Hf4Co2AsP (space group Pm) by r2SCAN => mean interband ε2 from 800 to 2500 nm 30
BiBO3 (space group #167) by r²SCAN shifted to the HSE06 gap with spin–orbit coupling => refractive index at 589 nm (across c) 2.29, refractive index at 589 nm (along c) 2.23
Nb3AgO8 (space group #72), Ag on the Nb site (Ag_Nb), crystallographic position 8j, x/a = 0.24, y/b = 0.23, z/c = 0 by r²SCAN with HSE06 band edges => transition level above valence band (-2/-3) 1.53 eV, transition level below conduction band (-2/-3) 1.51 eV, transition level above valence band (-3/-4) 2.15 eV, transition level below conduction band (-3/-4) 0.89 eV
VHoO4 (space group #141) by GW (G₀W₀@r²SCAN) (remark: 4f levels left out) => theoretical least direct gap 5.20 eV, quasiparticle weight at valence top 0.75, quasiparticle weight at conduction bottom 0.76; vs experiment: band gap 3.79 eV (optical absorption)
FeRh5 (space group #123) by PBEsol (remark: not the ground state) => magnetic moment 0.40 μB per atom
AgYSb2 (space group #129) by r2SCAN => density 7.43 g/cm³, energy above competing phases -5 meV/atom, cohesive energy 3.72 eV/atom, states at Fermi level 0.27 per eV per atom
Hf5C4O (space group Immm) by MACE-MPA-0 (machine-learned potential) => lowest optical phonon at the zone centre (negative if imaginary) 97.67 cm⁻¹
Rh2BiBa3O9 (space group #164) by r2SCAN => magnetic moment 0.20 μB per atom
ThLa2K3S6 (space group #12) by r²SCAN+rVV10 => colour CIELAB (L*) 42, colour CIELAB (a*) 7, colour CIELAB (b*) -6, colour CIELAB (C*) 10
Cr2MnSe2S2 (space group #216), absolute temperature 300 K by r2SCAN => lattice thermal conductivity 11 W/(m K), isotopically pure lattice thermal conductivity 11 W/(m K), lattice thermal conductivity in 100 nm grains 4.6 W/(m K), lattice thermal diffusivity 5.8 mm²/s, isochoric heat capacity 1.89 MJ/(m³ K), heat capacity weighted anharmonic linewidth percent of frequency 0.64
Pb4Po3Te (space group #221) by HSE06 => Poisson's ratio (Hill average) 0.243, longitudinal speed of sound in a polycrystal 2.845 km/s, transverse speed of sound in a polycrystal 1.658 km/s, elastic Debye temperature 165.6 K
CaZrO3 (space group I4/mcm), on the lattice of SrZrO3 by HSE06 => mean distance to the nearest neighbour 2.191 Å, mean distance from the Ca site to its 8 nearest neighbours 2.718 Å